DFT results

## Cu2Pd [I4/mmm]
DFT (r2SCAN) results
ρ: 10.24 g/cm^3
decomposition energy (negative if stable): 14 meV atom⁻¹
cohesive energy (E_coh): 4.06 eV/atom
total density of states (TDOS) at EF: 0.26 per eV per atom

## bcc Nb
DFT-PBE results
volume per atom: 18 Å^3/atom
expt.: volume 17.98 Å³/atom (diffraction)

## LiSr2AlSi2 [Ibam]
DFT (r2SCAN) results
magnetization M: 0.0 μ_B/atom

## rock-salt BaTe [Fm-3m]
PBEsol0 results
calculated lowest direct bandgap: 3.291 eV

## Fe2LaO6 [P-31m]
DFT (r2SCAN) results
ρ: 5.34 g/cm^3
decomposition energy (negative if stable): -32 meV atom⁻¹
cohesive energy (E_coh): 5.42 eV/atom

## Cu7S8 [R-3m]
PET-MAD, harmonic (on a structure that the potential relaxed and DFT didn't) results
wavenumber of the lowest-lying q = 0 optical phonon computed with an ML potential (negative for an unstable mode): 18 cm-1
ML-potential frequency of the top Gamma-point phonon excluding the LO shift: 486 cm-1
phonon ω_min over cell-doubling q (ML potential, < 0 if imaginary): 12 cm-1
frequency of the most unstable phonon mode with a machine-learned interatomic potential (negative, or 0 if all modes are stable): 0 cm-1
highest phonon wavenumber calculated with a machine-learning force field: 486 cm-1
mean phonon frequency ⟨ω⟩ (MLIP): 200 cm-1

## NiAs-type BaO [P6_3/mmc]
DFT (r2SCAN) results
volume per atom: 21 Å^3/atom

## CdCaC2O6 [R-3]
PET-OMAD-S (machine-learned potential) results
polycrystalline transverse sound velocity: 2.918 km/s
Debye temperature (elastic): 428.5 K

## Al2RuNi [P4/mmm]
DFT (r2SCAN) results
volume per atom: 13 Å^3/atom

## IrO2 [P4_2/mnm], -1.2% biaxial strain in the (001) plane
DFT-PBEsol results
resistivity ρ at 300 K: 7 μΩ-cm
expt.: unstrained IrO2 (rutile, P42/mnm): resistivity 49 μΩ cm (300 K)

## IrW2B2 [Immm]
DFT (r2SCAN) results
bulk modulus B0: 355 GPa

## NiK2Te2 [Immm]
hybrid DFT (HSE06) results
calculated lowest direct bandgap: 2.24 eV